DFT results

r2SCAN+rVV10 gives InBS3 in C2/c a cell volume per atom of 19.3 Å^3/atom.

r2SCAN+rVV10 gives monoclinic Ba<sub>12</sub>InC<sub>18</sub>H<sub>4</sub> in No. 12 a cell volume per atom of 21.2 Å^3/atom.

r2SCAN+rVV10 predicts that hexagonal ThBaCl<sub>6</sub> in No. 174 has a cell volume per atom of 28.3 Å^3/atom.

r²SCAN gives cubic Cu<sub>4</sub>ZrCd in No. 216 a cell volume per atom of 14.3 Å^3/atom.

r2SCAN+U predicts that monoclinic TaTi<sub>5</sub>O<sub>12</sub> in No. 12 has a cell volume per atom of 10.7 Å^3/atom.

r2SCAN+U predicts that a random alloy of YTi0.375Al0.625O3 in Pnma has a cell volume per atom of 10.8 Å^3/atom.

r²SCAN gives monoclinic CaSeO<sub>3</sub> in No. 14 a cell volume per atom of 14.2 Å^3/atom.

r2SCAN+D4 predicts that monoclinic GaCuK<sub>2</sub>F<sub>6</sub> in No. 12 has a cell volume per atom of 17.8 Å^3/atom.

r2SCAN+rVV10 predicts that triclinic PdC<sub>8</sub>O<sub>2</sub>N<sub>2</sub>H<sub>10</sub>I<sub>2</sub> in No. 2 has a cell volume per atom of 12.7 Å^3/atom. As measured, it has a volume of 13.64 Å³/atom (293 K, diffraction).

SevenNet-l3i5 (machine-learned potential) gives AgTlO2 in R-3m (+3.6% biaxial strain in the (11-20) plane) a cell volume per atom of 17.7 Å^3/atom.

r2SCAN+U gives orthorhombic CrCaB<sub>3</sub>O<sub>7</sub> in No. 67 a cell volume per atom of 8.8 Å^3/atom.

PET-OMat-S (machine-learned potential) predicts that monoclinic Hf<sub>2</sub>S<sub>2</sub>SeTe in No. 11 (remark: doubtful: it relaxed to a cell whose proportions differ from the given one's by over 8%) has a cell volume per atom of 32.3 Å^3/atom.